At the r2SCAN level, GaB₃Sb₂As₂ (Cm) (-1% uniaxial strain along [010]) (remark: doubtful: differences from other cells or methods may come from unequal k-meshes, smearings or other settings; without LO-TO splitting) shows a top optical phonon of 620 cm⁻¹.
At the SevenNet-0 (machine-learned potential) level, ordered In₀.₂₅Al₀.₇₅P₀.₅Sb₀.₅ (Cm) (remark: without LO-TO splitting) shows a top optical phonon of 394 cm⁻¹.
At the r2SCAN level, Fr₂KInH₂F₄ (I4/mmm) (remark: without LO-TO splitting) shows a top optical phonon of 1673 cm⁻¹.
At the HISS level, chalcopyrite cadmium tin diphosphide (+1.5% shear strain between [110] and [001]) (remark: without LO-TO splitting) shows a top optical phonon of 370 cm⁻¹.
At the PET-OMat-S (machine-learned potential) level, W5Al (P4/mmm) (remark: without LO-TO splitting) shows a top optical phonon of 326 cm⁻¹.
According to r2SCAN, YAgO₂ (P6₃/mmc) (remark: without LO-TO splitting) has a top optical phonon of 650 cm⁻¹.
At the r2SCAN level, SrCuMnGe2 (I-4m2) (remark: without LO-TO splitting) shows a top optical phonon of 236 cm⁻¹.
According to PBEsol, Hf2CSb (R-3m) (remark: without LO-TO splitting) has a top optical phonon of 587 cm⁻¹.
According to r2SCAN, ordered Ba₀.₈Sr₀.₂F₂ (I4/m) (remark: without LO-TO splitting) has a top optical phonon of 313 cm⁻¹.
At the r2SCAN level, BaPdF5 (C2/c) (remark: without LO-TO splitting) shows a top optical phonon of 576 cm⁻¹.
At the r2SCAN level, CaAgIrF₆ (P3̄1c) (remark: has imaginary modes; without LO-TO splitting) shows a top optical phonon of 524 cm⁻¹.
According to PBEsol, ScMo₅ (C2/m) (remark: without LO-TO splitting) has a top optical phonon of 294 cm⁻¹.
At the r2SCAN level, HfPN₃ (C2/c) (remark: without LO-TO splitting) shows a top optical phonon of 1108 cm⁻¹.
At the r2SCAN level, BaAg₄Se₃ (Cmcm) (remark: without LO-TO splitting) shows a top optical phonon of 184 cm⁻¹.
According to MACE-MPA-0 (machine-learned potential), InGa4As2P3 (R3m) (remark: without LO-TO splitting) has a top optical phonon of 353 cm⁻¹.
According to PET-OMat-S (machine-learned potential), NbVAu2 (P4/mmm) (+1.5% biaxial strain in the (110) plane, other dimensions held) (remark: without LO-TO splitting) has a top optical phonon of 171 cm⁻¹.
At the PET-OMAD-S (machine-learned potential) level, Hf₂TaC₂N (I4mm) (remark: without LO-TO splitting) shows a top optical phonon of 654 cm⁻¹.
At the r2SCAN level, RhPS (P2₁3) (remark: without LO-TO splitting) shows a top optical phonon of 467 cm⁻¹.
According to PET-MAD-S 1.6 (machine-learned potential), CaLaNi2Si4 (Amm2) (remark: without LO-TO splitting) has a top optical phonon of 371 cm⁻¹.
At the PBEsol level, Na₂AuCl (Fm3̄m) (remark: without LO-TO splitting) shows a top optical phonon of 150 cm⁻¹.
According to PET-OMAD-S (machine-learned potential), LiHfCu4 (F-43m) (remark: without LO-TO splitting) has a top optical phonon of 361 cm⁻¹.
At the r2SCAN level, Sr2PdSn2O8 (C2/m) (remark: without LO-TO splitting) shows a top optical phonon of 609 cm⁻¹.
According to PBEsol, hexagonal gallium sesquisulfide (P6₁) (+2% biaxial strain in the (0001) plane, other dimensions held) (remark: without LO-TO splitting) has a top optical phonon of 391 cm⁻¹. Experimentally, unstrained Ga2S3 (Cc) has a highest zone-centre phonon of 407 cm⁻¹ (powder, Raman scattering).
According to PET-OMat-S (machine-learned potential), AuNi2VS4 (P-42m) (remark: without LO-TO splitting) has a top optical phonon of 442 cm⁻¹.
At the MACE-MPA-0 (machine-learned potential) level, NbTiN (P4/nmm) (remark: without LO-TO splitting) shows a top optical phonon of 556 cm⁻¹.
At the r2SCAN level, Ca₂SnTe₃ (P3̄m1) (remark: without LO-TO splitting) shows a top optical phonon of 216 cm⁻¹.
According to r2SCAN, CaMg2Al2N4 (Cm) (remark: without LO-TO splitting) has a top optical phonon of 795 cm⁻¹.
At the r2SCAN level, KGdPdO₃ (C2/m) (remark: without LO-TO splitting) shows a top optical phonon of 685 cm⁻¹.
At the PBEsol level, Mn5Co6Ge (Immm) (remark: without LO-TO splitting) shows a top optical phonon of 310 cm⁻¹.
At the r2SCAN level, LuWO₄ (P2/c) (+2.4% biaxial strain in the (010) plane, other dimensions held) (remark: without LO-TO splitting) shows a top optical phonon of 797 cm⁻¹.
According to PET-MAD-S 1.6 (machine-learned potential), Cr₂Co (Fd3̄m) (-1.5% biaxial strain in the (111) plane, other dimensions held) (remark: without LO-TO splitting) has a top optical phonon of 445 cm⁻¹.
According to r2SCAN, SrZn₂As₂ (P3̄m1) (remark: without LO-TO splitting) has a top optical phonon of 193 cm⁻¹.